Simulation summary

compound  symmetry  case  functional  remark  result  lab value
C13H14Cl2F6N3P  P-1  -  r²SCAN+rVV10  -  volume 10.1 Å^3/atom  -
ceria (CeO2)  -  +1.5% shear strain between [001] and [110]  r²SCAN+D3(BJ)  -  frequency of the lowest Γ-point optical mode (negative values denote imaginary frequencies) 270.1 cm⁻¹; relative permittivity ε_r (electronic contribution, averaged over directions) 6.904; orientationally averaged refractive index in the long-wavelength limit 2.628  unstrained CeO2 (Fm-3m): electronic permittivity = 5.31 (single crystal, transmissivity and reflectivity); unstrained CeO2 (cubic, Fm-3m): refractive index = 2.2 (at 5000 nm)
WNbC2  Imm2  -  BEEF-vdW  doubtful: it includes the strain energy of another functional's geometry  E_mix (ref. WC and NbC, both P-6m2) 8.601 meV atom⁻¹  -
Zr6TaIr5  Cmmm  -  DFT-r2SCAN  -  ε″ (interband, 3 eV) 14; ε″ (interband, 5 eV) 13  -
CuLuSrTe3  Cmcm  -  r²SCAN+rVV10  -  effective hole mass parallel to a 0.31 m_e; m_h* along c 0.57 m_e; b-axis hole mass m_h,b 1.1 m_e  -
Bi6TiO16P2  C2  -  DFT-r2SCAN  -  elastic stiffness C11 94.7 GPa; elastic stiffness C12 26.0 GPa; elastic stiffness C13 38.5 GPa; elastic stiffness C22 153 GPa; elastic stiffness C23 26.7 GPa; elastic stiffness C33 133 GPa  -
WMg3O6  R-3  C replacing O (C_O), site 18f at 0.02 0.19 0.89  r²SCAN with HSE06 band edges  further charges may be stable  number of unpaired electrons in the +4 charge state 0.00; number of unpaired electrons in the +1 charge state 1; number of unpaired electrons in the -2 charge state 0.00  -
Ba3Pd3In  Cmcm  -  DFT-r2SCAN  -  Ba 5d PDOS at E_F (states/eV/Ba atom) 0.74; Pd 4d PDOS at E_F (states/eV/Pd atom) 0.29; In 5s PDOS at E_F (states/eV/In atom) 0.066; In 5p PDOS at E_F (states/eV/In atom) 1.08  -
SrTe2F10  C2/c  p-type conduction  r²SCAN with spin–orbit coupling  -  Seebeck coefficient at 300 K and a carrier concentration of 1e+18 cm⁻³ 716 μV/K; Seebeck coefficient at 300 K and a carrier concentration of 1e+19 cm⁻³ 518 μV/K; Seebeck coefficient at 300 K and a carrier concentration of 1e+20 cm⁻³ 323 μV/K; Seebeck coefficient at 300 K and a carrier concentration of 1e+21 cm⁻³ 150 μV/K  -
Ag2Mg6Ba  P4/mmm  -  DFT-r2SCAN  -  real part of the dielectric function at 633 nm -17; dielectric loss factor ε″ at 633 nm wavelength 13  -
GdCrO4  I4122  -  r²SCAN+U  -  minimum Cr–O interatomic distance 1.70 Å; minimum Gd–O interatomic distance 2.35 Å  -
alpha-calcium fluoride  -  complex formed by La replacing Ca and a F interstitial (La_Ca–F_i)  DFT-HSE06  the host may rearrange around F_i(+1)  binding energy E_b (Fermi level at the host's own trapped hole's level, positive if bound) -0.24 eV  -
NiLa2P2  I4/mmm  +1.5% biaxial strain in the (100) plane  DFT-HSE06  -  frequency of the lowest Γ-point optical mode (negative values denote imaginary frequencies) 65.59 cm⁻¹  -
La3IrZn3  C2/m  -  DFT-r2SCAN  -  reflectivity at 450 nm 53 %; reflectivity at 550 nm 55 %; reflectivity at 633 nm 58 %; reflectivity at 650 nm 58 %  -
rhombohedral BiI3  R-3  interstitial Cu, in the growth that favours it most  r²SCAN+rVV10 with HSE06 band edges  further charges may be stable  defect formation energy of the +2 charge state for E_F at the valence band edge -1.46 eV; defect formation energy of the +1 charge state for E_F at the valence band edge -0.78 eV; defect formation energy of the 0 charge state for E_F at the valence band edge 1.69 eV; defect formation energy of the -1 charge state for E_F at the valence band edge 3.68 eV  -
CaSi on 6H-SiC(0001)  -  -  r²SCAN with HSE06 band edges  this method failed its lab check  Schottky barrier Φ_n 0.64 eV; Schottky barrier Φ_p 2.27 eV  -